DFT results

Compound  Space group  Case  measured  Functional  Remark  Result
ordered Mg0.5Hg0.25Zn0.25S(100)  I-42m  film thickness 14.2 Å  -  PET-OMat-S+D3(BJ) (machine-learned potential)  -  surface energy per unit area 1.07 J/m²
Sc2TiGaC  P4/mmm  -  -  r²SCAN  -  formation enthalpy -0.73 eV per atom
KLiMgSe2  I-4m2  -  -  TM  -  CBM effective mass 0.25 m_0
ordered Ga0.5Al0.5BN2  Pm  +3% (010) biaxial strain, out-of-plane dimension fixed  -  HSE06  -  theoretical direct gap Eg,dir 4.890 eV; E(ε) − E(0) 32.39 meV per atom; average in-plane normal stress (+ tensile, − compressive) 20.32 GPa
KCaBe2(BO3)2F  P-31c  electrons  -  r2SCAN+SOC  -  peak τ-scaled power factor σS²/τ at 300 K 3.2 ×10¹⁰ W/(m K² s)
Cs2RbGaBr4  Imma  -  -  r2SCAN+rVV10 shifted to the HSE06 gap  -  refractive index in the long-wavelength limit 1.77; ion-clamped dielectric constant 3.12; index of refraction at 589 nm 1.81; static electronic birefringence 0.016; birefringence value (Δn) at λ = 589 nm 0.018; Abbe value 22
Na6UMo4O18  P-1  -  volume 14.95 Å³/atom (diffraction)  r²SCAN  -  cell volume per atom 15.0 Å3/atom
CuAlSeTe(010)  Cc  film thickness 4.1 Å  -  GGA-PBEsol  -  surface electron affinity χ 3.51 eV
Sr2MnNi3As4  P-4m2  -  -  r²SCAN  -  saturation magnetisation μ_0M_s 0.25 T; spin polarization at EF 13 %
Ba2Cu2CoAmO7  Pmm2  -  -  r2SCAN+U  -  cell volume per atom 13.6 Å3/atom
trigonal SrZn2As2(0001) on top of hexagonal MoS2(0001)  -  -  -  r2SCAN+rVV10 with HSE06 band edges  -  VBM of SrZn2As2 relative to MoS2 1.06 eV; CBM of SrZn2As2 relative to MoS2 0.70 eV
GeNTe  C2/m  -  -  r2SCAN+rVV10  -  E_above_hull 170 meV per atom; cohesive energy 3.76 eV per atom; density 4.38 g/cm3; formation enthalpy with spin-orbit coupling 0.032 eV per atom
Ge–Si0.65625Ge0.25Sn0.09375 heterointerface on Ge(001)  -  -  -  HSE06+SOC  -  VBM of Ge relative to Si0.65625Ge0.25Sn0.09375 0.318 eV; theoretical band gap of Ge 0.716 eV; theoretical band gap of Si0.65625Ge0.25Sn0.09375 0.665 eV
Cd2ZnO3  Imm2  -  -  HSE06+SOC  -  intrinsic a-axis thermopower at 900 K -529 μV K⁻¹; intrinsic b-axis thermopower at 900 K -519 μV K⁻¹; intrinsic Seebeck coefficient along the c axis at 900 K -521 μV K⁻¹
Sr2Pd3AuBi4  P-4m2  -  -  r2SCAN+SOC  -  near-Fermi-level density of states (DOS, window half-width ≈ 0.2 eV) 0.422 states/eV per atom
La2Cu2Sn  Cmmm  -  -  r²SCAN  -  average interband dielectric loss factor ε″ over the 800–2500 nm band 36
cubic YP(100) on top of hexagonal BN(0001)  -  -  -  r2SCAN+rVV10  this method failed a lab check: work of separation  interface separation energy 0.34 J/m²
La3Ge2S8I  C2/c  -  -  r2SCAN+rVV10  -  Bader partial charge averaged over La sites 1.97 e; Bader partial charge averaged over Ge sites 1.43 e; Bader partial charge averaged over S sites -1.02 e; Bader partial charge averaged over I sites -0.60 e
Ba3Al3As5  R-3c  -  -  r2SCAN+rVV10  -  11 component of the elastic stiffness tensor in Voigt notation 61.3 GPa; 12 component of the elastic stiffness tensor in Voigt notation 32.8 GPa; 13 component of the elastic stiffness tensor in Voigt notation 24.8 GPa; 33 component of the elastic stiffness tensor in Voigt notation 74.2 GPa; 44 component of the elastic stiffness tensor in Voigt notation 27.6 GPa; 14 component of the elastic stiffness tensor in Voigt notation -3.0 GPa
TlCoCl4  P-1  -  -  r2SCAN+U+rVV10  -  E_above_hull 160 meV per atom; density 4.04 g/cm3; formation enthalpy with spin-orbit coupling -0.828 eV per atom
C18H6Mg3O12  R-3  -  -  r2SCAN+rVV10  -  E_above_hull 174 meV per atom; cohesive energy 5.88 eV per atom; density 2.18 g/cm3
MgSn2O3  Pnma  hydrogen in an interstitial position (H_i), in the growth environment that most promotes this defect  -  r2SCAN with HSE06 band edges  -  energy of formation for net charge +1 with the electron chemical potential at the VBM 0.58 eV; energy of formation for net charge -1 with the electron chemical potential at the VBM 2.60 eV
PtVSe5  Cmcm  -  -  r2SCAN+rVV10  -  V-site Vzz -3.22 ×10²¹ V/m²; asymmetry parameter η of the V EFG tensor 0.14; unsigned quadrupole coupling constant (QCC) of V 4.05 MHz; highest V NQR frequency 0.867 MHz
IrPd4Pt15  P4/mmm  -  -  r²SCAN  -  5d-projected electron count per Ir site in the occupied bands 7.9; Ir 5d-band center vs. EF (occupied states) -3.29 eV; 4d-projected electron count per Pd site in the occupied bands 9.2; Pd 4d-band center vs. EF (occupied states) -2.86 eV; 5d-projected electron count per Pt site in the occupied bands 8.9; Pt 5d-band center vs. EF (occupied states) -3.39 eV
wurtzite ZnSe  P63mc  Cu on Zn's site  ZnSe (F-43m): defect level above the valence band 0.6 eV (for Cu, acceptor), defect level below the conduction band 1.98 eV (single crystal, for Cu, acceptor, Cu on Zn site, singly negative to neutral)  r2SCAN with HSE06 band edges  further charges may be stable  acceptor level (0/−) above Ev 1.10 eV; acceptor level (0/−) below Ec 1.35 eV
Ce4Mn4O11  Pm  -  -  r2SCAN+U  -  density 6.36 g/cm3; E_compound − E_competing phases 93 meV per atom
MgAlSiP3  Cc  temperature: 300  -  Boltzmann equation in r2SCAN  -  lattice thermal conductivity (κxx + κyy + κzz)/3 at 300 K in r2SCAN 29.0 W/m-K; lattice contribution to the thermal conductivity along the least conducting axis at 300 K, calculated by solving the BTE with the r²SCAN functional 28.01 W/m-K; ratio of largest to smallest principal lattice thermal conductivity at 300 K from the phonon Boltzmann equation at the r²SCAN level 1.10; ⟨Γ/ω⟩ (phonon BTE, r2SCAN, 300 K) 0.48 %; fractional contribution of intermode tunnelling to κph at T = 300 K from the phonon Boltzmann equation in r2SCAN 0.94 %
Pd4SnAs  Pnma  -  -  r²SCAN  -  shortest Pd–As bond length 2.49 Å; shortest Pd–Sn bond length 2.65 Å
In0.0625Ga0.9375As0.25P0.75/AlP on AlP(001)  -  -  -  HSE06+SOC  -  CBM of AlP relative to In0.0625Ga0.9375As0.25P0.75 -0.569 eV; VBM of In0.0625Ga0.9375As0.25P0.75 relative to AlP 0.829 eV; theoretical band gap of In0.0625Ga0.9375As0.25P0.75 1.990 eV; theoretical band gap of AlP 2.250 eV
Tl2Au2P2Se6  C2/m  holes  -  r2SCAN+SOC  The undoped crystal's own electrons and holes change the coefficient by 10 μV/K or more up to 10¹⁸ per cm³ at 900 K, and the second set's often at heavier doping and lower temperature too. Those values hang on the gap, and on giving electrons and holes the same relaxation time. r2SCAN usually makes a gap too narrow. HSE06 gives these bands a gap of 1.55 eV  peak τ-scaled power factor σS²/τ at 300 K 11 ×10¹⁰ W/(m K² s); peak τ-scaled power factor σS²/τ at 600 K 22 ×10¹⁰ W/(m K² s); peak τ-scaled power factor σS²/τ at 900 K 27 ×10¹⁰ W/(m K² s)
CuNiFeKrS4  P21/c  -  -  r2SCAN+rVV10  -  density 3.81 g/cm3; E_compound − E_competing phases 86 meV per atom; cohesive energy 3.65 eV per atom; electronic DOS g(EF) 0.27 per eV per atom
Y3Mg2Ag3  Immm  -  -  r²SCAN  -  average Bader volume per Y atom 18.2 Å^3; average Bader volume per Mg atom 18.0 Å^3; average Bader volume per Ag atom 33.0 Å^3